According to PET-OMAD-S (machine-learned potential), Pt2Nb3Hf3 (space group Pmm2, #25) (uniaxially strained by -1.5% along [010]) has a volume of 18 Å³/atom.
At the r²SCAN+rVV10 shifted to the HSE06 gap level, FrCmTe2 (space group R-3m, #166) shows a calculated onset above band gap of 0.18 eV, an onset of direct absorption at 10 per μm of 2.71 eV, a direct absorption at 589 nm of 0.66 per μm and an efficiency of an ideal solar cell 0.5 μm thick by direct absorption of 17.8 %.
At the HSE level, NbNaF6 (space group Fm-3m, #225) (remark: without LO-TO splitting) shows a top optical phonon of 699 cm-1.
At the r²SCAN level, Ir7Dy4Ge6 (space group Im-3m, #229) shows a plasma frequency of 2.52 eV, a rms Fermi velocity of 3.73 ×10⁵ m/s and a resistivity times mean free path of 31.4 ×10⁻¹⁶ Ω m².
According to HSE, LaScPt2Zn (space group I-4m2) (-3% biaxial strain in the (001) plane) has a density of states within about 0.2 eV of the Fermi level of 0.473 states/eV per atom, an energy relative to the unstrained cell of 17.06 meV/atom and a mean in-plane stress, positive in tension of -4.814 GPa.
According to r²SCAN, Ga4Cu3NiY2 (space group P-4m2, #115) has a root mean square Fermi speed of 0.59 ×10⁶ m/s, a coupling weighted logarithmic mean phonon energy of 12 meV, a coupling weighted root mean square phonon energy of 15 meV, a lambda times mean square phonon energy of 110 meV², a phonon energy below which half of lambda lies of 12 meV and a highest phonon energy of 32 meV.
At the r²SCAN+rVV10 level, BaSnS3 (space group C2/c) shows an energy above hull of 60 meV/atom, a cohesive energy of 4.30 eV/atom, a density of 4.57 g/cm³ and a formation energy with spin-orbit coupling of -1.309 eV/atom. In experiments on BaSnS3 (monoclinic), the density is 4.14 g/cm³ (experimental).
According to MACE-MPA-0 (machine-learned potential), Heusler GaFe2V has a lowest optical phonon at the zone centre (negative if imaginary) of 227.5 cm⁻¹.
At the r²SCAN level, CuNiSc2 (space group P4/mmm, #123) shows a shear modulus of 44.6 GPa, a Young's modulus of 117 GPa, a Poisson ratio of 0.32, a density of 5.42 g/cm³, a hydrostatic bulk modulus of 106 GPa and a universal anisotropy index of 0.05.
According to r²SCAN+rVV10 with HSE06 band edges, Pm-3m HoTl(110) on Pm-3m Ca3PN(110) (remark: this method failed a lab check: a barrier's change between two metals on one substrate; 4f levels left out) has an electron barrier of 0.90 eV and a hole barrier of 0.72 eV.
At the r²SCAN + SOC level, conduction electrons in SeS2 (space group C2, #5) shows a highest power factor over relaxation time (with a coefficient of at least 100 microvolt per K, 300 K) of 15 ×10¹⁰ W/(m K² s).
At the r²SCAN level, AgCoSc4 (space group F-43m, #216) shows a mean Bader basin volume (Sc) of 14.4 Å³, a mean Bader basin volume (Co) of 29.6 Å³ and a mean Bader basin volume (Ag) of 29.1 Å³.
At the r²SCAN with HSE06 band edges level, the Cr_Sn defect in SnBeAsP (space group I2_12_12_1, #24) (remark: further charges may be stable) shows a zero phonon line (electron capture at charge 0) of 0.70 eV, a relaxation energy (electron capture at charge 0) of 0.22 eV, a mean phonon energy (electron capture at charge 0) of 36 meV, a lower bound on the Huang Rhys factor (electron capture at charge 0) of 6.0, a classical barrier to nonradiative capture (electron capture at charge 0) of 0.28 eV and an emission peak if radiative (electron capture at charge 0) of 0.49 eV.
According to r²SCAN, the (101) surface of Zr4AgIn3 (space group I4/mmm) has a surface energy of 1.5 J/m2.
At the HSE level, Hf2C (space group P-3m1, #164) (remark: without LO-TO splitting) shows a top optical phonon of 584 cm-1.
According to r²SCAN, AmRbFr2F6 (space group R-3m, #166) has a volume of 24 Å³/atom.
At the r²SCAN+rVV10 level, P213 PtAl(100) on R-3 MgTiO3(10-14) shows a shortest distance across of 1.81 Å and an interface dipole of 0.68 eV.
According to r²SCAN, Co2La2Ca (space group Cmmm, #65) has an elastic constant (C44) of 13.2 GPa, an elastic constant (C55) of 12.3 GPa and an elastic constant (C66) of 22.6 GPa.
At the r²SCAN level, ScRe2 on GaP(001) shows an interface energy of 0.21 J/m².
At the HSE level, Ba3Te4O11 (space group P-1, #2) shows a calculated band gap of 4.5 eV.
At the r²SCAN+rVV10 shifted to the HSE06 gap level, ScCdKBr6 (space group P-31c, #163) shows a refractive index at 589 nm (across c) of 1.91 and a refractive index at 589 nm (along c) of 1.87.
At the r²SCAN+rVV10 level, CePdBi (space group F-43m) (at 300 K) shows a median free path (heat carriers) of 22 nm, a median speed (heat carriers) of 1.8 km/s and a median lifetime (heat carriers) of 11 ps.
At the r²SCAN + SOC level, Ni10ScY (space group Pmmm, #47) shows an orbital moments (spins along a, Sc) of -0.003 μB and an orbital moments (spins along b, Sc) of -0.003 μB.
According to PET-MAD-S 1.6+D3(BJ) (machine-learned potential), P2S (space group P2_1/m, #11) has a volume of 19 Å³/atom.
At the PET-OMAD-S (machine-learned potential) level, D024 Pd3Zr (space group P6_3/mmc, #194) shows a volume of 16 Å³/atom. When it is measured, the volume is 15.74 Å³/atom (diffraction).
At the HSE level, AuAsTe4 (space group C2/m, #12) shows a calculated band gap with spin-orbit coupling of 0.00 eV.
At the r²SCAN+U level, IrFe2Sr3O9 (space group C2/m, #12) shows a volume of 12 Å³/atom.
According to r²SCAN, Ru7Mo (space group P-6m2, #187) has a phonon energy below which half of the resistivity at 77 K lies of 22 meV.
According to r²SCAN with HSE06 band edges, the Si_Ga defect in Al2Ga2As2O9 (space group Pbam, #55) (defect formation energy minimized over growth conditions) has a formation energy with Fermi level in mid gap of 0.61 eV.
According to GGA-PBEsol, Co2MnGe (space group P4/mmm, #123) has a spin polarisation near the Fermi level of 48.22 %, a shear modulus (Hill average) of 93.53 GPa, a Young's modulus (Hill average) of 245.9 GPa, an elastic constant C11 of 360.1 GPa, an elastic constant C12 of 107.3 GPa and an elastic constant C13 of 193.9 GPa.
According to r²SCAN+U and HSE06, MnBi2CaO6 (space group R3, #146) (remark: signs depend on the cell's orientation) has a piezoelectric stress coefficient (e11) of -1.97 C/m², a piezoelectric stress coefficient (e14) of -1.68 C/m², a piezoelectric stress coefficient (e15) of -2.28 C/m², a piezoelectric stress coefficient (e22) of -1.73 C/m², a piezoelectric stress coefficient (e31) of -2.17 C/m² and a piezoelectric stress coefficient (e33) of -2.17 C/m².
According to HSE, Ti4InAl (space group P-6m2) (remark: doubtful: it includes the strain energy of another functional's geometry) has an energy of formation of -0.2 eV/atom.